{"compound": "melt-quenched amorphous silicon magnesium titanium oxide (Mg/(Si+Mg+Ti) = 0.27, Ti/(Si+Mg+Ti) = 0.09)", "method": "r²SCAN+rVV10", "remark": "a learned potential made the glass", "dens. [g/cc]": 2.673, "tensile modulus [GPa]": 80.836, "average cation coordination": 4.252, "average bond distance [angstrom]": 1.770, "formation energy [eV/atom]": -2.994}
{"compound": "α-Al₂O₃", "method": "r²SCAN+rVV10", "longitudinal sound speed [km s⁻¹]": 11.0, "transverse sound velocity v_t [km s⁻¹]": 6.45, "θ_Debye [K]": 1043, "measured": "longitudinal speed of sound 10.84 km/s (corundum), transverse speed of sound 6.373 km/s (polycrystal, 298 K, ultrasonic interferometry), Debye temperature 1000 K (sapphire, approximate value)"}
{"compound": "rhombohedral MgZr₃₀Sn₁₈Si₅", "space_group": "No. 166", "method": "r2SCAN meta-GGA", "B_0 [GPa]": 115}
{"compound": "PtP2S6", "space_group": "C2", "system": "at 300 K", "method": "r²SCAN+rVV10", "100 × F_cubic/F_harmonic at classical thermal displacements": 14, "four-phonon percentage of the total scattering rate of heat-carrying phonons": 5, "off-diagonal contribution to lattice thermal conductivity in percent": 0.00}
{"compound": "monoclinic Ag₂Al₂Te₃S", "space_group": "No. 5", "method": "r²SCAN + spin-orbit coupling", "thermopower S (undoped, best-conducting direction, 900 K) [uV/K]": -620, "thermopower S at 900 K (undoped, direction of second-highest electrical conductivity) [uV/K]": -725, "Seebeck coefficient S of the undoped material at 900 K along the principal axis of lowest conductivity [uV/K]": -704}
{"compound": "ZrTa3Pt2Ge4", "space_group": "P1", "system": "P1 order with 50% unlike pairs", "method": "HSE06 hybrid DFT", "remark": "doubtful: it includes the strain energy of another functional's geometry", "total energy with respect to the Cm-ordered phase [meV/atom]": 16.68}
{"compound": "anatase TiO2", "space_group": "I41/amd", "system": "F on O's site next to Mg on Ti's site", "method": "HSE06 hybrid DFT", "remark": "shallow levels aren't counted", "lowest charge at which the defect is stable [e]": -1}
{"compound": "Ba2InGaO5", "space_group": "Cm", "system": "-0.5% biaxial strain in the (001) plane", "method": "HSE06 hybrid DFT", "calculated E_g^dir [eV]": 3.792}
{"compound": "orthorhombic HfNbMo", "space_group": "No. 38", "method": "r2SCAN meta-GGA", "spectral width of the hyperbolic regime [eV]": 0.00, "avg. Im ε_inter for λ from 800 to 2500 nm": 53}
{"compound": "rhombohedral Ag(BF₄)₃", "space_group": "No. 161", "method": "r²SCAN shifted to the HSE06 gap", "calculated absorption onset energy minus bandgap [eV]": 0.01, "photon energy at which the direct absorption coefficient reaches 10 μm⁻¹ [eV]": 1.90, "linear absorption coefficient (direct transitions, 589 nm) [per μm]": 16, "ideal PCE at 0.5 μm absorber thickness (direct transitions only) [%]": 28.9}
{"compound": "rutile-type VF₂", "method": "r²SCAN+rVV10", "crystallographic density D_x [g/cc]": 4.02, "ΔE vs. competing phases [meV/atom]": -114, "E_coh [eV/atom]": 5.28, "measured": "density 3.96 g/cm³ (293 K)"}
{"compound": "cubic Lu₆Os₆Ga₁₆Si", "space_group": "No. 225", "system": "He at an interstitial site", "method": "r2SCAN meta-GGA", "single-atom helium binding energy in the host [eV]": -0.39, "change in cell volume induced by one extra helium atom [Å^3]": 7.6, "net cell magnetic moment change ΔM for one added He atom [μ_B]": 0.00}
{"compound": "monoclinic Ca₂MnGe₂", "space_group": "No. 12", "method": "r2SCAN meta-GGA", "plasma frequency ω_p [eV]": 0.83, "v_F,rms [×10⁵ m/s]": 1.71, "electrical resistivity times electron MFP [×10⁻¹⁶ Ω m²]": 148, "min. plasma freq. [eV]": 0.40, "largest principal plasma frequency [eV]": 1.30, "product of bulk resistivity and mean free path (ρ_0λ) along the optimal axis [×10⁻¹⁶ Ω m²]": 70.0}
{"compound": "Ti2CrGe6", "space_group": "C222", "method": "r2SCAN meta-GGA", "remark": "metallic, and in good metals electrons carry most of the heat", "K/G": 1.18, "longitudinal sound velocity [km s⁻¹]": 5.76, "transverse acoustic velocity [km s⁻¹]": 3.64, "average speed of sound [km s⁻¹]": 4.00, "θ_Debye [K]": 478, "amorphous limit of the lattice thermal conductivity [W/(m·K)]": 1.2}
{"compound": "monoclinic GaB₂P₃", "space_group": "No. 8", "system": "As substituting for P (site 2 of 6), 1 of 12 replaced", "method": "r²SCAN+D3(BJ)", "substitutional energy [eV]": 0.55}
{"compound": "monoclinic LaCo₂F₇", "space_group": "No. 4", "method": "r²SCAN+U", "magnetization M [μB per atom]": 0.00}
{"compound": "trigonal RbCrVI₆", "space_group": "No. 149", "method": "r²SCAN+U+rVV10", "magnetization M [μB per atom]": 0.67}
{"compound": "SrZn2Ga", "space_group": "Amm2", "method": "r2SCAN meta-GGA", "imaginary part of the interband dielectric function at 0.5 eV": 56, "imaginary part of the interband dielectric function at 0.75 eV": 42, "imaginary part of the interband dielectric function at 1 eV": 30, "imaginary part of the interband dielectric function at 1.25 eV": 23, "imaginary part of the interband dielectric function at 1.5 eV": 20, "imaginary part of the interband dielectric function at 2 eV": 19}
{"compound": "monoclinic La₅Nb₂O₁₂", "space_group": "No. 12", "method": "r2SCAN meta-GGA", "elastic constant C11 [GPa]": 236, "elastic constant C12 [GPa]": 95.6, "elastic constant C13 [GPa]": 109, "elastic constant C22 [GPa]": 235, "elastic constant C23 [GPa]": 91.7, "elastic constant C33 [GPa]": 210}
{"compound": "monoclinic LaPtSn₃", "space_group": "No. 11", "method": "r2SCAN meta-GGA", "spectral width of the hyperbolic regime [eV]": 0.00, "avg. Im ε_inter for λ from 800 to 2500 nm": 34}
{"compound": "LaH2I", "space_group": "R-3m", "method": "PET-OMAD-S+D3(BJ) (machine-learned potential)", "G_Hill [GPa]": 24.04, "Young's modulus (Voigt–Reuss–Hill average) [GPa]": 61.57, "elastic tensor component C11 [GPa]": 122.3, "elastic tensor component C12 [GPa]": 55.96, "elastic tensor component C13 [GPa]": 14.96, "elastic tensor component C33 [GPa]": 55.47}
{"compound": "triclinic CsC₄O₃N₂H₄I", "space_group": "No. 2", "method": "HSE06 hybrid DFT", "calculated smallest direct band-gap energy E_g,dir [eV]": 3.87, "calculated E_gap with SO coupling [eV]": 3.61, "calculated lowest direct bandgap including spin-orbit interaction [eV]": 3.61}
{"compound": "beta-TaON", "space_group": "No. 14", "system": "start: r²SCAN", "method": "G0W0@r²SCAN", "lowest direct QP gap from one-shot GW starting from r2SCAN [eV]": 3.27, "E_g,dir − E_g (G0W0 on r2SCAN) [eV]": 0.19, "measured": "smallest direct gap 2.67 eV (powder, optical)"}
{"compound": "rhombohedral Be₂Mg₃Se₅", "space_group": "No. 160", "method": "MACE-MPA-0 (machine-learned potential)", "remark": "without LO-TO splitting", "highest-frequency Γ mode without LO–TO splitting [cm^-1]": 545}
{"compound": "monoclinic Tl₃Ba₂PaO₆", "space_group": "No. 12", "method": "r²SCAN shifted to the HSE06 gap", "photon energy at which the direct absorption coefficient reaches 1 μm⁻¹ [eV]": 3.07, "calculated absorption onset energy minus bandgap [eV]": 0.21, "photon energy at which the direct absorption coefficient reaches 10 μm⁻¹ [eV]": 3.30, "linear absorption coefficient (direct transitions, 589 nm) [per μm]": 0.00, "ideal PCE at 0.5 μm absorber thickness (direct transitions only) [%]": 3.5}
{"compound": "cubic Cr₂Rh", "space_group": "No. 227", "method": "rev-vdW-DF2", "formation energy per atom [eV/atom]": -0.04}
{"compound": "monoclinic LiLa₂MoO₆", "space_group": "No. 14", "method": "r²SCAN+U and HSE06", "frequency of the highest polar LO mode [cm^-1]": 700}
{"compound": "BaSrZnAs2", "space_group": "Cmc21", "system": "electrons", "method": "r²SCAN + spin-orbit coupling", "remark": "The undoped crystal's own electrons and holes change the coefficient by 10 μV/K or more up to 10¹⁸ per cm³ at 900 K, and the second set's often at heavier doping and lower temperature too. Those values hang on the gap, and on giving electrons and holes the same relaxation time. r2SCAN usually makes a gap too narrow. HSE06 gives these bands a gap of 1.08 eV", "Seebeck coefficient S at T = 900 K and doping concentration 1e+18 cm⁻³ [uV/K]": -485, "Seebeck coefficient S at T = 900 K and doping concentration 1e+19 cm⁻³ [uV/K]": -364, "Seebeck coefficient S at T = 900 K and doping concentration 1e+20 cm⁻³ [uV/K]": -180, "Seebeck coefficient S at T = 900 K and doping concentration 1e+21 cm⁻³ [uV/K]": -63}
{"compound": "zircon-type HfSiO₄", "system": "oxygen divacancy", "method": "HSE06 hybrid DFT", "metastable (4+/3+) transition level above the valence band [eV]": 4.35, "metastable (4+/3+) transition level below the conduction band [eV]": 2.89, "metastable (3+/2+) triple donor level above the valence band [eV]": 2.27, "metastable (3+/2+) triple donor level below the conduction band [eV]": 4.97, "metastable (0/-) acceptor level above the valence band [eV]": 6.17, "metastable (0/-) acceptor level below the conduction band [eV]": 1.07}
{"compound": "hexagonal Ti₅Co", "space_group": "No. 194", "method": "r2SCAN meta-GGA", "real part of the dielectric function at 633 nm": -2.6, "ε″(633 nm)": 21}
{"compound": "tetragonal Y₁₃Co₁₈H₂₄", "space_group": "No. 123", "method": "a learned potential, on a structure that the potential relaxed and DFT didn't", "volume of the MLFF-optimized structure without DFT optimization [Å³/atom]": 11.60, "MLIP formation energy (MLIP-relaxed structure, no DFT relaxation) [eV/atom]": -0.478, "machine-learned force field energy above the hull of competing phases (MLFF-optimised geometry, not optimised by DFT) [meV/atom]": 50}
{"compound": "monoclinic AgIn₃Bi", "space_group": "No. 11", "method": "r²SCAN+rVV10", "volume-specific absorption cross-section σ_abs/V of a small sphere in H₂O (400–700 nm) [μm²/μm³]": 7.3, "volume-specific absorption cross-section σ_abs/V of a small sphere in H₂O (700–1350 nm) [μm²/μm³]": 2.1}